Calculations on Pd<sub>20</sub>Sb<sub>7</sub> (#148) with DFT (r2SCAN) yield an interband imaginary permittivity ε″ at 0.5 eV of 102, an interband imaginary permittivity ε″ at 0.75 eV of 56, an interband imaginary permittivity ε″ at 1 eV of 40, an interband imaginary permittivity ε″ at 1.25 eV of 27, an interband imaginary permittivity ε″ at 1.5 eV of 20 and an interband imaginary permittivity ε″ at 2 eV of 16.

With r²SCAN+rVV10, we obtain for P-3m1 HfSe2(0001) on P63/mmc BN(0001) a work of separation of 0.31 J/m^2, a smallest cross-interface atomic separation of 3.41 angstrom and an interface dipole barrier of 0.24 eV.

With r²SCAN+U, we obtain for Cr<sub>2</sub>InMnO<sub>6</sub> (#1) (temp. 300 K) a κ<sub>lat</sub> of 11 W/m-K, an isotopically pure lattice thermal conductivity of 11 W/m-K, a lattice thermal conductivity at a grain size of 100 nm of 5.7 W/m-K, a thermal diffusivity due to phonons of 3.6 mm²/s, an isochoric volumetric heat capacity of 2.95 MJ/(m³ K) and an anharmonic linewidth/frequency (heat-capacity-weighted, %) of 1.3.

Experimentally, Na2MoO4 (Fd-3m) has a volume of 13.50 Å³/atom (298 K, diffraction). Calculations on γ-sodium molybdate with DFT (r2SCAN) yield a cell volume per atom of 14.9 Å3/atom.

With DFT (r2SCAN), we obtain for CdCa<sub>4</sub>Ba (#123) (biaxial ε<sub>∥</sub> = -1.5%, (001) plane) (remark: doubtful) a ΔE vs. the undeformed cell of 1.751 meV atom⁻¹.

Calculations on MnMgTeO<sub>6</sub> (#149) with DFT-PBEsol (remark: not the ground state) yield an a of 4.972 angstrom, a unit-cell edge length c of 4.528 angstrom, a crystallographic density D<sub>x</sub> of 5.188 g/cm^3, a mean NN distance of 1.926 angstrom, a shortest Mg–neighbor distance in the first coordination shell of 2.148 angstrom and a first-shell Mg bond distance (max.) of 2.148 angstrom.

With DFT (r2SCAN), we obtain for Al<sub>2</sub>RhNi (#123) a Ni–Al nearest-neighbor distance of 2.50 angstrom and a Rh–Al nearest-neighbor distance of 2.57 angstrom.

With DFT (r2SCAN), we obtain for Sc3AuGa3 (Imm2) a stiffness coefficient c<sub>44</sub> of 60.2 GPa, a stiffness coefficient c<sub>55</sub> of 40.9 GPa and a stiffness coefficient c<sub>66</sub> of 79.1 GPa.

Calculations on the (111) surface of Cr3GaC (Pm-3m) (ending in half a plane of C over Cr3Ga) with DFT (r2SCAN) yield a surface energy per unit area of 2.17 J/m^2.

With DFT (r2SCAN), we obtain for Ca2Au7Ge2 (C2/m) an Au 5d PDOS per atom integrated over occupied states of 9.7, a normalized first moment of the occupied Au 5d projected density of states about E<sub>F</sub> of -4.68 eV, a Ge 4s PDOS per atom integrated over occupied states of 1.7, a normalized first moment of the occupied Ge 4s projected density of states about E<sub>F</sub> of -8.74 eV, a Ge 4p PDOS per atom integrated over occupied states of 3.2 and a normalized first moment of the occupied Ge 4p projected density of states about E<sub>F</sub> of -3.60 eV.

Calculations on the NiSi(101)/Si(111) interface with hybrid DFT (HSE06) (remark: an idealized interface; the same calculation in r2SCAN failed its lab check) yield a Schottky barrier height for electrons of 0.52 eV and a p-type SBH of 0.64 eV.

Calculations on alpha-PbO2-type magnesium fluoride with DFT (r2SCAN) yield a total magnetic moment per atom of 0.00 μB/atom.